Calculated properties

* orthorhombic Mn5Ge in Cmmm, #65: DFT-r2SCAN (remark: the magnetic order is undecided) magnetic moment 0.00 Bohr magnetons per atom
* hexagonal La3MnBi5 in P63/mcm, #193: r2SCAN+rVV10 magnetic moment 0.43 Bohr magnetons per atom
* tetragonal CrCu2ZnN in P4/mmm, #123: PBEsol+SOC magnetic moment 0.26 Bohr magnetons per atom
* tetragonal TlCuF4 in I4/mcm, #140: DFT-r2SCAN magnetic moment 0.10 Bohr magnetons per atom
* hexagonal Ag2SbTe in P-6m2, #187: r2SCAN+rVV10 magnetic moment 0.00 Bohr magnetons per atom
* hexagonal Ti5MoN6 in P-62m, #189: PBEsol+SOC magnetic moment 0.18 Bohr magnetons per atom
* Y6MgRh2 in Immm: DFT-r2SCAN magnetic moment 0.00 Bohr magnetons per atom
* Mn2Ge, slab cut parallel to the (10-10) plane, roughly 14 Å in thickness, outermost Mn sites occupied by Fe: DFT-HSE06 magnetic moment 2.24 Bohr magnetons per atom
* Ti2CrSn4 in Cccm: DFT-r2SCAN magnetic moment 0.00 Bohr magnetons per atom
* hexagonal Ti2Te in P63/mmc, #194, using the Pt2Te cell parameters: AM05 magnetic moment 0.41 Bohr magnetons per atom
* tetragonal LiGdCl4 in I41/a, #88: DFT-r2SCAN magnetic moment 1.17 Bohr magnetons per atom
* inverse Heusler Fe2CoSi, +3% biaxial strain parallel to (001): vdW-DF2 magnetic moment 1.25 Bohr magnetons per atom; vs measured: unstrained Fe2CoSi (F-43m): saturation moment per atom 1.22 μB (polycrystal, 5 K, SQUID magnetometry at 5 T)
* Zr2Co2Ag in Immm: AM05 magnetic moment 0.07 Bohr magnetons per atom
* cubic ZrNi4Ir in F-43m, #216: DFT-r2SCAN magnetic moment 0.28 Bohr magnetons per atom
* Na2La2TiV3O12 in R32: DFT-r2SCAN magnetic moment 0.15 Bohr magnetons per atom
* cubic Y2O3 in Ia-3: DFT-r2SCAN magnetic moment 0.00 Bohr magnetons per atom